Calculated properties

When Pd₃InSb₂ (Cmcm, #63) is calculated with DFT-r2SCAN, the CIE L* is 84, the colour parameter a* is -1, the CIELAB b* is 7 and the CIELAB chroma C* is 7.
We ran r2SCAN+D3(BJ) on an isolated sheet of LiYI₄ (P2/m, #10) (2 layers) and found that its cleavage energy Ecl is 0.18 J m-2.
Measurements on ZrO (Fm-3m) find a volume of 12.33 Å³/atom (diffraction). When hexagonal zirconium monoxide (P-62m, #189) is calculated with DFT-r2SCAN, the volume per atom is 12.9 Å3/atom.
When FeTeS (Pmn2₁, #31) is calculated with DFT-r2SCAN, the energy separation ΔE to the next valence band is 0.32 eV.
When the InP(110)/ZnSnAs₂(110) heterointerface is calculated with r2SCAN+rVV10 with HSE06 band edges, the valence band lineup (InP measured from ZnSnAs₂) is -0.516 eV and the conduction band lineup (InP measured from ZnSnAs₂) is 0.222 eV.
When Am₃Si₄ (Immm, #71) is calculated with DFT-r2SCAN, the imaginary part of the interband dielectric function at 3 eV is 12 and the imaginary part of the interband dielectric function at 5 eV is 10.
When YZn₂ (Fd-3m, #227) is calculated with DFT-r2SCAN, the unscreened Drude plasma energy is 4.19 eV, the lowest volume plasmon energy Ep is 13.46 eV, the plasmonic figure of merit −ε′/ε″ at 633 nm is 0.80, the solar absorptance αs (opaque) is 35 %, the visible light transmission (VLT) through a 10 nm film is 35 % and the interband ε2 averaged over 800–2500 nm is 53.
When Mn₃VCl₈ (R-3m, #166) is calculated with r2SCAN+U+rVV10, the net spin moment is 0.00 Bohr magnetons per atom.
We ran HSE06 with spin–orbit coupling on conduction-band electrons in CaBiO₃ (P2₁/c, #14) and found that its max. power factor/τ (T = 300 K) is 7.6 ×10¹⁰ W/(m K² s), its max. power factor/τ (T = 600 K) is 25 ×10¹⁰ W/(m K² s) and its max. power factor/τ (T = 900 K) is 45 ×10¹⁰ W/(m K² s).
When C₂₂H₁₈CuEr₂N₂O₁₈ (P-1, #2) is calculated with r2SCAN+rVV10, the elastic stiffness constant C45 is 0.8 GPa, the elastic stiffness constant C46 is 6.2 GPa and the elastic stiffness constant C56 is 5.0 GPa.
When a neutral Si_{Ge} center in Co₂Ni₂GeSi₃ (Pm, #6) (32-atom cell, from the pure elements) is calculated with DFT-HSE06 (remark: doubtful: it includes the strain energy of another functional's geometry), the defect formation enthalpy ΔHf is -0.51 eV.
We ran r2SCAN+rVV10 on As₂Se₃(010) with a V₃B₄(001) overlayer (remark: this method failed a lab check: work of separation) and found that its work of separation per unit area is 2.67 J m-2.
When LaPt₃Ga₂ (P6/mmm, #191) is calculated with DFT-r2SCAN, the λ at the reflectance dip is 400 nm and the reflectance at the dip is 32 %.
As measured, InTaO4 (P2/c) has a volume of 11.98 Å³/atom (diffraction). We ran DFT-PBEsol on InTaO4 (Cmmm) and found that its volume per atom is 12.3 Å3/atom.
We ran r2SCAN with hybrid band edges on amorphous La0.5Sc0.5O0.91N0.39 on GaN (remark: a learned potential made the glass) and found that its valence band lineup (GaN measured from La₀.₅Sc₀.₅O₀.₉₁N₀.₃₉) is -0.551 eV.
We ran DFT-r2SCAN on Sr2Ag6Sn (P-3m1) and found that its CIE L* is 87, its colour parameter a* is -1, its CIELAB b* is 3 and its CIELAB chroma C* is 4.